Task: estimate the GGA-PBEsol result for B4TaV (Pmma).
Answer: formation energy -0.73 eV per atom

Q: What does r2SCAN meta-GGA give for In2NZr6 (Fm-3m)?
A: The states at the Fermi level per eV per atom of its element (Zr 4d) is 1.15, the states at the Fermi level per eV per atom of its element (In 5s) is 0.008, the states at the Fermi level per eV per atom of its element (In 5p) is 0.26 and the states at the Fermi level per eV per atom of its element (N 2p) is 0.25.

Q: What does r2SCAN meta-GGA give for AsBaGaO (P63mc) (remark: signs depend on the cell's orientation)?
A: The piezoelectric stress coefficient (e15) is 0.34 C/m², the piezoelectric stress coefficient (e31) is 0.14 C/m² and the piezoelectric stress coefficient (e33) is 0.27 C/m².

Q: What does r2SCAN+rVV10 give for C12H12AgCuN3O7 (P-1)?
A: The mean Bader basin volume (Ag) is 22.8 Å³, the mean Bader basin volume (Cu) is 9.9 Å³, the mean Bader basin volume (C) is 8.8 Å³, the mean Bader basin volume (O) is 15.0 Å³, the mean Bader basin volume (N) is 15.1 Å³ and the mean Bader basin volume (H) is 6.1 Å³.

Q: What does r2SCAN+U shifted to the HSE06 gap give for Br8CrLi5 (Cmmm)?
A: The onset of direct absorption at 1 per μm is 3.35 eV, the calculated onset above band gap is 0.16 eV, the onset of direct absorption at 10 per μm is 3.45 eV, the direct absorption at 589 nm is 0.00 per μm and the efficiency of an ideal solar cell 0.5 μm thick by direct absorption is 1.9 %.

Task: estimate the DFT-LDA result for PtRu (P4/mmm) (applied [100]–[001] shear of +5.4%).
Answer: lowest optical phonon at the zone centre (negative if imaginary) 143.0 cm⁻¹

Q: What does HSE06 hybrid DFT give for Cl6InMnPu (P-31c)?
A: The calculated band gap is 3.15 eV.

Task: estimate the r2SCAN meta-GGA result for Ga4Yb (C2/m).
Answer: mean Bader charge (Yb) 1.40 e and mean Bader charge (Ga) -0.35 e

Task: estimate the r2SCAN+rVV10 result for α-BiI.
Answer: calculated least direct gap 0.91 eV and calculated band gap with spin-orbit coupling 0.00 eV
In the lab, it shows a band gap of 0.17 eV (roughly, a direct gap, at 80 K, by angle-resolved photoemission, on a single crystal).

Task: estimate the r2SCAN meta-GGA result for PtRh4Zn5 (P4/mmm).
Answer: interband ε2 (0.5 eV) 53, interband ε2 (0.75 eV) 23, interband ε2 (1 eV) 16, interband ε2 (1.25 eV) 15, interband ε2 (1.5 eV) 13 and interband ε2 (2 eV) 15

Q: What does SevenNet-0 (machine-learned potential) give for Ni3PdSe8Sr4 (C2/m) (remark: doubtful: it relaxed to a cell whose proportions differ from the given one's by over 8%)?
A: The transverse speed of sound in a polycrystal is 1.554 km/s and the elastic Debye temperature is 175.7 K.

Task: estimate the r2SCAN meta-GGA result for the (20-1) facet of AlCo2Pr2 (C2/c).
Answer: work function 3.18 eV